Computed values

Formula & Space group & Case & Theory & Remark & Result & experimental value \\
\hline
titanium platinum oxide Ti$_3$PtO & Cmcm, #63 & - & r²SCAN & - & ħω_p 3.09 eV; r.m.s. Fermi speed 2.67 ×10⁵ m/s; figure of merit ρ$_{0λ}$ 14.7 ×10⁻¹⁶ Ω m²; ħω_p,min 2.32 eV; ω$_p$,max 3.70 eV; figure of merit ρλ along the optimal transport axis 11.1 ×10⁻¹⁶ Ω m² & - \\
Y3NTe3 & P21/c & - & HSE06+SOC & - & intrinsic σ/τ at 900 K 0.00026 ×10¹⁸ per Ω m s & - \\
Y3O2F5 & Pnma & - & r²SCAN & - & 11 component of the elastic stiffness tensor in Voigt notation 206 GPa; 12 component of the elastic stiffness tensor in Voigt notation 63.6 GPa; 13 component of the elastic stiffness tensor in Voigt notation 88.4 GPa; 22 component of the elastic stiffness tensor in Voigt notation 171 GPa; 23 component of the elastic stiffness tensor in Voigt notation 66.7 GPa; 33 component of the elastic stiffness tensor in Voigt notation 175 GPa & - \\
BaPdTeO$_6$ & P312, #149 & antimony-on-tellurium substitution, in equilibrium with the phases into which the crystal would decompose & r2SCAN with HSE06 band edges & - & charge-state 0 formation energy (E$_F$ at the VB maximum) 1.80 eV; charge-state -1 formation energy (E$_F$ at the VB maximum) 3.08 eV & - \\
rubidium cadmium molybdenum fluoride RbCdMoF$_6$ & Imma, #74 & - & r2SCAN+U & - & magnetic moment per atom 0.0 μ_B/atom & - \\
silver containing dissolved nitrogen at 750 kelvin & - & - & r²SCAN & - & Gibbs energy of GB segregation -0.194 eV; GB segregation energy at the energetically preferred site -0.578 eV; solute relaxation volume 11.4 Å^3 & - \\
PbSnAs2 & I-42d & - & GGA-PBEsol & - & D$_{calc}$ 6.991 g/cm3; average nearest-neighbor distance ⟨d$_{NN}$⟩ 2.700 Å; lattice constant a 7.235 Å; unit cell dimension c 8.636 Å; mean bond length between the Pb site and its 4 nearest neighbours 2.949 Å & - \\
lanthanum indium tin sulfide LaIn$_4$SnS$_8$ & R3m, #160 & 119Sn Mössbauer parameters & r2SCAN+rVV10 & - & isomer shift (IS) at the Sn site relative to CaSnO$_3$ or SnO$_2$ 3.58 mm/s; Sn quadrupole splitting 0.44 mm/s; main component V$_{zz}$ of the EFG tensor at Sn -5.28 ×10²¹ V/m²; EFG asymmetry parameter η at the Sn site 0.00 & - \\
cesium cadmium phosphide CsCd$_4$P$_3$ & P4/mmm, #123 & - & HSE & - & calculated bandgap 1.2 eV & - \\
AlGaN$_2$(010) [wurtzite (10-10)]/ZnO$_2$H$_2$(001) interface & - & - & r2SCAN+rVV10 & - & work of separation W$_{sep}$ 1.71 J m-2; shortest interatomic distance across the interface 1.92 Å; interface dipole potential -1.16 eV & - \\
calcium molybdenum oxide Ca$_3$MoO$_6$ & C2/m, #12 & - & r²SCAN & has imaginary modes & largest imaginary phonon frequency -125 cm⁻¹; highest phonon frequency ω$_{max}$ 799 cm⁻¹ & - \\
praseodymium neodymium nitride PrNd$_4$N$_5$ & I4, #79 & - & r²SCAN & - & energy offset between the first and second valence bands 0.00 eV & - \\
C$_{16}$H$_{20}$O$_2$ & P$\bar{1}$, #2 & - & r2SCAN+rVV10 & - & energy offset between the first and second valence bands 1.12 eV & - \\
rubidium technetium bromide RbTc$_3$Br$_{10}$ & C2/m, #12 & - & r2SCAN+rVV10 & - & mean atomic volume 29 A^3/atom & - \\
copper iron sulfide Cu$_3$FeS$_4$ & P$\bar{4}$3m, #215 & - & GGA-PBEsol & - & magnetic moment per atom 0.4 μ_B/atom & - \\
In$_2$AlGa$_2$P$_3$S$_3$ & Pmm2, #25 & - & PET-MAD-S 1.6 (machine-learned potential) & - & mean atomic volume 23 A^3/atom & - \\
intermetallic Ca$_2$MgAu$_2$Al$_3$ & Cm, #8 & - & r²SCAN & - & wavelength of the dip in reflectivity 630 nm; reflectance at the dip 49 % & - \\
V on an a-HfO$_2$ substrate & - & - & r2SCAN with HSE06 band edges & a learned potential made the glass; doubtful & p-type Schottky barrier 4.119 eV & - \\
BaTm2ZnO5 & Pnma & - & GGA-PBE & - & lattice constant a 12.271 Å; b-axis lattice constant 5.687 Å; unit cell dimension c 7.052 Å & a = 12.258, b = 5.684, c = 7.01 Å (diffraction, on the paper's own axes) \\
Sn2GeS2Se4 & - & Bi substituting for Sn in a sheet, 16.7% Bi & HSE & - & calculated largest spacing between adjacent energy levels near the Fermi level 1.083 eV & - \\
sodium terbium yttrium sulfide Na$_4$TbY$_3$S$_8$ & R$\bar{3}$m, #166 & - & r²SCAN & - & distance to the convex hull 0.0 meV/atom; D$_{calc}$ 3.54 g/cm3 & - \\
intermetallic Fe$_6$Ni$_5$Ir & Cmmm, #65 & - & r²SCAN & - & calculated band-gap energy (incl. SOC) 0.00 eV & - \\
Hf3Ti2Sn3 & P63/mcm & - & r²SCAN & - & Hf 5d PDOS at E$_F$ (states/eV/Hf atom) 0.55; Ti 3d PDOS at E$_F$ (states/eV/Ti atom) 1.02; Sn 5s PDOS at E$_F$ (states/eV/Sn atom) 0.004; Sn 5p PDOS at E$_F$ (states/eV/Sn atom) 0.065 & - \\
NiPdTe & P4/nmm & - & r2SCAN+rVV10 & - & magnetic moment per atom 0.0 μ_B/atom & - \\